Simulation summary

crystal, symmetry, case, functional, volume per atom [Å^3/atom], experiment
rhombohedral AlLi2B2, R-3m, -, r²SCAN+rVV10, 12.3, -
LaBe2Al, R3m, -, DFT (r2SCAN), 18.4, -
ZrTi3O8, C222, +0.8% biaxial strain in the (010) plane, rigid-ion Morse (force field), 12.2, -
orthorhombic Ni3CuO4, Cmmm, -, DFT (r2SCAN), 9.2, -
rock-salt HfC, -, external pressure of 12 GPa, DFT (PBEsol), 11.7, -
zinc-blende GaAs, F-43m, "ε_[110] = +2.4%, uniaxial", DFT (PBEsol), 23.3, unstrained GaAs (F-43m): volume 22.59 Å³/atom (diffraction)
hexagonal PbGdNa, P63/mmc, -, DFT (PBE), 28.6, -
rhombohedral TiLiN3, R-3m, -, r²SCAN+D4, 9.6, -
β-Li3Sb, -, -, hybrid DFT (HSE06), 17.3, volume 17.64 Å³/atom (diffraction)
monoclinic HBO2, P21, -, DFT (r2SCAN), 6.9, HBO2 (P21/c): volume 8.87 Å³/atom (diffraction)
fcc Cu, -, -, ADP (force field), 11.8, volume 11.81 Å³/atom (diffraction)
orthorhombic Cu2CaSrO4, Amm2, -, vdW-DF-cx, 13.3, -
LuAg4, I4/m, -, DFT (PBE), 19.2, volume 18.50 Å³/atom (diffraction)
hexagonal GaHf5Sb3, P63/mcm, -, DFT (PBE), 20.8, -
tetragonal ReLaSi, P4/nmm, -, DFT (r2SCAN), 22.2, -
tetragonal Co2BaGe2, I4/mmm, -, DFT (r2SCAN), 20.2, -
orthorhombic SeO2, Cccm, -, r²SCAN+rVV10, 17.3, "SeO2 (P42/mbc): volume 14.75 Å³/atom (286 K, diffraction)"
rhombohedral GaBAs2, R3m, +0.8% equibiaxial strain in (0001), PET-OMat-S (machine-learned potential), 18.9, -
hexagonal CdScGe, P63mc, -, DFT (r2SCAN), 19.7, -
tetragonal WTa, P4/mmm, superlattice with a 3 + 3 repeat, DFT (PBEsol), 16.5, -
tetragonal AuLu2N2, I4/mmm, -, DFT (r2SCAN), 14.3, -
rhombohedral InNaO2, R-3m, -, DFT (PBEsol), 12.4, -
HfMnCo2H, P42/mmc, -, DFT (r2SCAN), 11.8, -
Ba2N, R-3m, +2.4% biaxial strain in the (0001) plane, DFT (PBEsol), 34.6, "unstrained Ba2N (R-3m): volume 35.03 Å³/atom (293 K, diffraction)"